Simulation summary

an estimate of Ce³⁺'s light (r2SCAN+U ΔSCF and a learned potential's force constants, scaled to measurement) gives Ba2N8Si5 (space group #31) an estimated energy of Ce³⁺'s 5d-4f emission of 2.62 eV.
an estimate of Ce³⁺'s light (r2SCAN+U ΔSCF and a learned potential's force constants, scaled to measurement) predicts that ClSeY (space group #59) has an estimated energy of Ce³⁺'s 5d-4f emission of 2.76 eV.
an estimate of Ce³⁺'s light (PBEsol ΔSCF and a learned potential's force constants, scaled to measurement) predicts that Cs3I9Y2 (space group #167) has an estimated energy of Ce³⁺'s 5d-4f emission of 2.98 eV.
an estimate of Ce³⁺'s light (PBEsol ΔSCF and a learned potential's force constants, scaled to measurement) gives Ga2Lu3O18ScSr9 (space group #147) an estimated energy of Ce³⁺'s 5d-4f emission of 1.83 eV.
an estimate of Ce³⁺'s light (r2SCAN+U ΔSCF and a learned potential's force constants, scaled to measurement) predicts that lutetium disilicate (Lu2Si2O7) (space group #12) has an estimated energy of Ce³⁺'s 5d-4f emission of 3.35 eV.
an estimate of Ce³⁺'s light (r2SCAN+U ΔSCF and a learned potential's force constants, scaled to measurement) predicts that Br6GdKNa2 (space group #146) has an estimated energy of Ce³⁺'s 5d-4f emission of 3.41 eV.
an estimate of Ce³⁺'s light (r2SCAN+U ΔSCF and a learned potential's force constants, scaled to measurement) gives lutetium orthoaluminate perovskite an estimated energy of Ce³⁺'s 5d-4f emission of 3.67 eV.